## Ni13Zn3 (Amm2, orthorhombic)
r²SCAN results
spontaneous magnetization: 0.48 T
degree of spin polarisation at the Fermi energy: -67 %

## chalcopyrite silver gallium selenide, point defect V_{Se} (q = 0), Se-rich
r²SCAN results
formation enthalpy: 2.54 eV

## KUO(PO4) (C2/c, monoclinic)
HSE results
calculated E_g (direct): 3.55 eV

## rhombohedral double perovskite Ba2BiTaO6, -1% biaxial strain in the (10-10) plane
GGA-PBEsol results
remark: doubtful: the cells may differ in a second way, such as a distortion that only some of them made, so their differences needn't come from the stated change
calculated direct gap E_g,dir: 2.332 eV
measured: Ba2BiTaO6 (R-3): band gap = 3.2 eV (film, 40 nm, optical absorption)

## YRh2B2 (I4/mmm, tetragonal)
r²SCAN results
shear elastic modulus: 98.8 GPa
Young's modulus: 236 GPa
transverse contraction ratio: 0.19
density: 7.65 g/cm3
bulk modulus B: 115 GPa
universal anisotropy index (5G_V/G_R + K_V/K_R − 6): 0.98

## CaAuSi (Pmma, orthorhombic)
rSCAN results
remark: doubtful
average DOS within approximately ±0.2 eV of the Fermi level: 0.274 states/eV per atom

## CsBa2US5 (Immm, orthorhombic)
r2SCAN+rVV10 results
magnetic moment: 0.00 μB per atom

## ZrTa2C (Cmmm, orthorhombic), (110) surface plane, terminated by a half-occupied layer of Zr over Ta
r²SCAN results
azimuthally averaged tensile surface stress: 1.4 N/m

## Ba3Pt8In (R3m, rhombohedral)
r²SCAN results
PDOS(E_F) of barium 5d orbitals per eV per atom of Ba: 0.10
PDOS(E_F) of platinum 5d orbitals per eV per atom of Pt: 0.31
PDOS(E_F) of indium 5s orbitals per eV per atom of In: 0.009
PDOS(E_F) of indium 5p orbitals per eV per atom of In: 0.16

## KCrGeS3 (P2_1/m, monoclinic)
r²SCAN results
electron effective mass along a direction 15° from [101]: 0.82 m_e
electron m* (∥ b): 0.92 m_e
conduction-band effective mass along the [10−1] axis: 3.2 m_e

## SrSc2Zn9 (R-3m)
r²SCAN results
color coordinate L*: 73
a* (CIELAB colour): 2
CIE b*: 0.00
CIELAB chroma C*: 2

## YMgAl (P-62m, hexagonal)
r²SCAN results
Y RMS displacement per axis at 298 K: 0.088 Å
Mg RMS displacement per axis at 298 K: 0.097 Å
Al RMS displacement per axis at 298 K: 0.092 Å

## hexagonal perovskite Ba3MgRu2O9, at 300 K
r²SCAN results
lattice thermal conductivity κ_L in the a direction: 4.1 W/m·K
lattice thermal conductivity κ_l in the b direction: 4.1 W/m·K
c-axis lattice thermal conductivity: 4.2 W/m·K

## Rb2TaSBr5 (I4mm, tetragonal), on the lattice of Cs2TaSBr5
HSE06+BSE results
ground-state direct-exciton binding energy: 1.555 eV

## Er2SiAt2 (P-3m1, trigonal)
r2SCAN+rVV10 shifted to the HSE06 gap results
remark: 4f levels left out
calculated absorption threshold measured from the band-gap energy: 0.56 eV
energy at which direct absorption first reaches 10 per micrometre: 0.96 eV
α_dir(589 nm): 31 per μm
ideal solar cell efficiency η (thickness L = 0.5 μm, direct absorption): 5.7 %

## PN4H8Cl (Pbcn, orthorhombic)
r2SCAN+rVV10 results
effective hole mass parallel to b: 5.4 m_e
hole mass parallel to the c-axis: 6.2 m_e
hole effective mass along the a axis: 15 m_e